DFT results

According to r2SCAN+rVV10, Ba2SeS (R-3m) has an average Ba Bader charge of 1.45 e, an average Se Bader charge of -1.43 e and an average S Bader charge of -1.47 e.
According to DFT (r2SCAN), ZnIn2Ga2 (P4/mbm) has an unscreened Drude plasma frequency ħω_p of 8.20 eV, a lowest bare plasma energy over all polarisations of 7.92 eV, a lowest plasmon energy of 12.08 eV, a −ε1/ε2 at 633 nm of 2.0, an opaque-surface solar absorptance α_sol of 12 % and a T_lum (film thickness 10 nm) of 12 %.
According to r2SCAN+U, KYbFeO3 (Cmcm) has an effective density of states in the valence band at 300 K of 5.2e+20 per cm³, a VB1–VB2 splitting in the spin channel of the VBM of 0.00 eV and a separation of the valence-band edges of the two spin channels of 0.06 eV.
At the r2SCAN+SOC level, electrons in SrZn2N2 (P-3m1) shows a maximum S²σ/τ at 300 K of 1.4 ×10¹⁰ W/(m K² s), a maximum S²σ/τ at 600 K of 3.9 ×10¹⁰ W/(m K² s) and a maximum S²σ/τ at 900 K of 7.1 ×10¹⁰ W/(m K² s).
At the DFT (r2SCAN) level, BaSiTeO6 (P-31c) (absolute temperature 300 K) shows an ω at 50% κph accumulation (100 nm grains) of 96 1/cm and an ω at 90% κph accumulation (100 nm grains) of 262 1/cm.
According to r2SCAN+rVV10, the (01-11) surface of BiI2F (P-3m1) has a surface energy of 0.22 J/m2.
At the DFT (r2SCAN) level, the (001) surface of Cs2Li3WAs3Se (Pc) shows a surface energy of 0.28 J/m2.
At the r2SCAN+rVV10 level, YSnTe3 (C2/m) shows an Y 4d electron count per atom (filled states) of 1.9, a Sn 5s electron count per atom (filled states) of 1.8, a DOS-weighted average of E − EF over occupied Sn 5s states of -6.46 eV, a Sn 5p electron count per atom (filled states) of 2.0, a Te 5s electron count per atom (filled states) of 1.8 and a DOS-weighted average of E − EF over occupied Te 5s states of -11.28 eV.
According to DFT (r2SCAN), AlSbO4 (I41md) (remark: signs depend on the cell's orientation) has a second-order NLO tensor element d33 of 0.76 pm/V and a second-order NLO tensor element d31 of 0.00 pm/V.
According to HSE06+SOC, holes in Sr5Bi3F (I4/mcm) has a maximum S²σ/τ at 300 K of 2.2 ×10¹⁰ W/(m K² s), a maximum S²σ/τ at 600 K of 6.4 ×10¹⁰ W/(m K² s) and a maximum S²σ/τ at 900 K of 12 ×10¹⁰ W/(m K² s).
According to BEEF-vdW, SrNiAuGa (R3m) has a lowest optical-branch frequency at the BZ center (negative for an imaginary mode) of 78.73 1/cm.
At the r2SCAN+rVV10 level, Y5Bi4Se (I4/m) shows a DOS-weighted average of E − EF over occupied Se 4p states of -4.71 eV.
According to r2SCAN+U, AgCu3Mn4O12 (Im-3) has a magnetic moment of 0.40 Bohr magnetons per atom.
At the r2SCAN and r2SCAN+rVV10 level, Mg3ZnSe4 (P-43m) shows an optical permittivity ε_opt of 4.70, a phonon contribution to the static permittivity of 2.58, a refractive index n of 2.17, a n_max − n_min of 0.000, a sub-gap reflectivity R of 0.136 and a clamped-ion polarisability of 26.5 Å³ per formula unit.
According to r2SCAN+rVV10, Ag3Hg2Cl8 (C2/m) has a ΔEf of -0.69 eV atom⁻¹.
According to DFT (r2SCAN), Ca3Co4Si4 (I-43m) has a real part of the dielectric function at 633 nm of 4.6 and an imaginary relative permittivity (2nk) at 633 nm of 14.
At the r2SCAN+rVV10 level, NaTlBeCl4 (P21/m) shows a ΔEf of -1.72 eV atom⁻¹.
According to DFT (r2SCAN), LaPt2In3 (P6/mmm) has a density of states at the Fermi energy of 0.42 per eV per atom.
According to MS0, Al3SbSe2 (Immm) (pressure: 0.5 GPa) has a N(E) within ~0.2 eV of EF of 0.273 states/eV per atom.
In experiments on NaNO2 (Imm2), the optical gap is 3.22 eV (77 K, optical absorption onset). According to hybrid DFT (HSE06), ferroelectric NaNO2 has a theoretical band gap of 4.48 eV.
According to DFT (r2SCAN), ScRu2Al2 (P4/mbm) has a reflectivity for light of wavelength 450 nm of 47 %, a reflectivity for light of wavelength 550 nm of 49 %, a reflectivity for light of wavelength 633 nm of 51 % and a reflectivity for light of wavelength 650 nm of 53 %.
According to DFT (r2SCAN), Rb3GdSb2O6 (P-3m1) has an average volume per atom of 20.5 Å³ per atom.
At the r2SCAN+rVV10 level, the (001) surface of C6H8CdI2N4 (C2/c) (ending in H over CH) shows a mean of the two principal surface stresses (tension positive) of 0.0 N/m.
According to DFT (r2SCAN), La2Pt4AuSi3 (P-4m2) has a theoretical band-gap energy (incl. SOC) of 0.00 eV.